First-principles data

formula & space group & case & theory & remark & result & experiment \\
\hline
LiCoSO$_4$F & P$\bar{1}$, no. 2 & - & r2SCAN meta-GGA & - & theoretical density 3.41 g/cc; E$_{hull}$ (compound itself excluded from the hull) 9 meV atom⁻¹; atomisation energy per atom 4.53 eV atom⁻¹ & - \\
ZnPS$_3$ & C2/m, no. 12 & nanosheet, 2-layer & PBE+D3(BJ) & - & energy of cleavage 0.33 J/m² & - \\
BiNaO$_2$ & C2/c, no. 15 & - & r²SCAN+rVV10 & - & m$_h$* along the heaviest direction 2.77 m₀; energy separation to the next band at the valence band maximum 0.67 eV; smallest vertical gap to the next band up among states near the conduction band edge 1.55 eV; minimum VB1–VB2 splitting over states near the VBM 0.63 eV; heavier-carrier mean m* 0.78 m₀ & - \\
NbFeS$_3$ & P2$_1$/m, no. 11 & - & r²SCAN+rVV10 & - & formation enthalpy -0.91 eV atom⁻¹ & - \\
Ga$_2$MgSe$_2$S$_2$ & R$\bar{3}$m, no. 166 & - & r²SCAN+rVV10 with independent particles and HSE06's gap, at long wavelengths & - & IPA birefringence Δn(0) in the static limit 0.180; long-wavelength refractive index (IPA) 2.45 & - \\
β-MnO$_2$ & - & - & HSE06 hybrid DFT & - & calculated minimum direct energy gap 2.21 eV; theoretical density 5.30 g/cc & band gap = 0.26 eV (powder), density = 5 g/cm³ (pyrolusite) \\
GaB$_2$P$_3$ & I$\bar{4}$m2, no. 119 & - & DFT (PBEsol) & - & effective mass of electrons 0.33 m₀ & - \\
Ce$_2$SbON & Cmme, no. 67 & temperature: 300 & r2SCAN meta-GGA & - & four-phonon contribution to the total scattering rate of heat-carrying phonons at 300 K (BTE, r2SCAN) 10 %; r2SCAN BTE mean free path Λ$_{50}$ at 50% thermal conductivity accumulation at 300 K 27.5 nm & - \\
Y$_4$C$_7$ & P2$_1$/c, no. 14 & - & r²SCAN, for the best-conducting or the mean polarisation & - & photon energy at which the imaginary part of the interband dielectric function reaches 1 (highest-conductivity polarization or polarization average) 0.35 eV & - \\
CuGa2Si2As5 & P1 & - & HSE06 hybrid DFT & - & calculated minimum direct energy gap 1.48 eV; theoretical density 4.89 g/cc; E$_{hull}$ (compound itself excluded from the hull) 0 meV atom⁻¹ & - \\
RbAuI3 & C2/m & - & r²SCAN+rVV10 & - & theoretical density 5.54 g/cc; E$_{hull}$ (compound itself excluded from the hull) -10 meV atom⁻¹; atomisation energy per atom 2.55 eV atom⁻¹ & - \\
CrRa$_2$F$_6$ & I4/mmm, no. 139 & - & HSE06 hybrid DFT & - & HSE06 band gap reduction on ferromagnetic spin alignment 0.04 eV; FM-state bandgap (HSE06) 1.90 eV & - \\
LiBC & P6$_3$/mmc, no. 194 & - & HSE06@PBE & - & calculated E$_{gap}$ 1.63 eV & - \\
MnCrO$_4$H & Pc, no. 7 & - & r²SCAN+U & - & largest atomic magnetic moment 2.59 Bohr magnetons; μ$_{0M}$ 0.00 T; energy gain of the FM state over the most stable alternative spin configuration -7 meV per magnetic atom & - \\
GaCCl & P-3m1 & sheet, 1 layer & rev-vdW-DF2 & - & energy of cleavage 0.26 J/m² & - \\
hcp Y & P63/mmc & at 1 GPa & DFT (PBEsol) & - & relative volume change -2.306 % & - \\
0.6-micron GaAs layer with 3E16/cm³ doping & - & - & band-to-band tunnelling in the simulated diode, from HSE06-matched PBE bands & - & log10 of the tunneling current density at breakdown -8.49 A/cm² & - \\
Al5InGa2P6As2 & P1 & neutral Cu interstitial, 32-atom cell, from the pure elements & r2SCAN meta-GGA & - & defect formation enthalpy ΔH$_f$ 2.07 eV & - \\
InNaSiO$_4$ & Pnma, no. 62 & gap: G0W0 & the Bethe-Salpeter equation (on r²SCAN's bands) & - & BSE binding energy of the lowest singlet exciton 0.569 eV; first bright exciton energy above S$_1$ 314 meV; energy of the first non-dark singlet exciton relative to the lowest singlet 314 meV; total oscillator strength density of the lowest-lying bright exciton 0.35 per nm³; polarization-maximized oscillator strength of the lowest bright excitonic transition 1.1 per nm³; singlet–triplet energy gap ΔE$_{ST}$ 75.4 meV & - \\
TaTi2B6 & R-3m & - & DFT (PBE) & - & B$_0$ 273 GPa & - \\
Ga$_2$NP & P3m1, no. 156 & silicon incorporated on the nitrogen sublattice (Si$_{\mathrm{N}}$) (site 1 of 2), 1/8 substitution & DFT-LDA & doubtful: it includes the strain energy of another functional's geometry & substitutional energy 2.13 eV & - \\
AlIn$_2$P$_2$As & I$\bar{4}$m2, no. 119 & - & DFT (PBEsol) & - & stiffness matrix element C13 54.09 GPa; stiffness matrix element C33 95.17 GPa; stiffness matrix element C44 43.47 GPa; Poisson's ratio (Voigt–Reuss–Hill average) 0.291; Vickers hardness predicted by an empirical model 5.062 GPa; longitudinal sound velocity v$_l$ (polycrystalline) 5.053 km s⁻¹ & - \\
Mo3Ir & Pm-3n & on the lattice of Nb3Ir & r2SCAN meta-GGA & - & lowest zone-center optical phonon frequency (negative if imaginary) 64.60 cm⁻¹ & - \\
Tl$_7$BaNa & P$\bar{6}$m2, no. 187 & - & r2SCAN meta-GGA & - & magnetic moment 0.00 μ_B/atom & - \\